| crystal | symmetry | system | functional | result | experiment |
|---|---|---|---|---|---|
| RuRh8 | I4/mmm, #139 | biaxially strained by -2% in the (001) plane | r2SCAN | unit-cell edge length a 7.908 Å; c-axis lattice parameter 3.867 Å; density ρ 12.69 g/cm^3; mean nearest-neighbour (NN) spacing 2.611 Å; min. Rh–1NN distance 2.602 Å; longest Rh bond length in the first coordination shell 2.720 Å | - |
| Ge2H12B2N2 | P21/c, #14 | - | r²SCAN+rVV10 | unit-cell edge length a 4.463 Å; b lattice parameter 7.596 Å; c-axis lattice parameter 10.85 Å; density ρ 2.030 g/cm^3; mean nearest-neighbour (NN) spacing 1.256 Å; angle between the a and c axes of the conventional cell 113.0 deg | - |
| ZrNb2N3 | P-6m2, #187 | S_N defect (site 1 of 3), 1 out of 24 | r2SCAN | unit-cell edge length a 3.045 Å; c-axis lattice parameter 16.88 Å; mean dopant–neighbour distance over the 6 closest atoms 2.383 Å; change in cell volume per atom 2.011 % | - |
| calcium metaniobate | Pbcn, #60 | - | PBE | unit-cell edge length a 15.085 Å; b lattice parameter 5.917 Å; c-axis lattice parameter 5.242 Å | a = 14.981, b = 5.749, c = 5.224 Å (powder, X-ray diffraction, on the paper's own axes) |
| Bi2Te3-type indium(III) telluride | - | - | r²SCAN+rVV10 | unit-cell edge length a 4.268 Å; c-axis lattice parameter 29.36 Å; density ρ 6.588 g/cm^3; mean nearest-neighbour (NN) spacing 2.932 Å | a = 4.27, c = 29.65 Å (tetradymite type, high-pressure phase); In2Te3 (β, F-43m): density 5.73 g/cm³ (300 K) |
| MgCu2GeTe4 | I-42m | - | r2SCAN | unit-cell edge length a 6.171 Å; c-axis lattice parameter 11.95 Å | - |
| CdCr2VO6 | R3, #146 | R3 configuration, 75% heteroatomic pairs | r2SCAN | unit-cell edge length a 5.118 Å; c-axis lattice parameter 13.75 Å; density ρ 5.804 g/cm^3; mean nearest-neighbour (NN) spacing 1.974 Å | - |
| ordered Cd0.4Zn0.6S | Cm, #8 | Hg_Cd defect (site 2 of 2), 1 out of 6 | r2SCAN | unit-cell edge length a 13.12 Å; b lattice parameter 3.921 Å; c-axis lattice parameter 9.681 Å; mean dopant–neighbour distance over the 4 closest atoms 2.550 Å; change in cell volume per atom 0.135 % | - |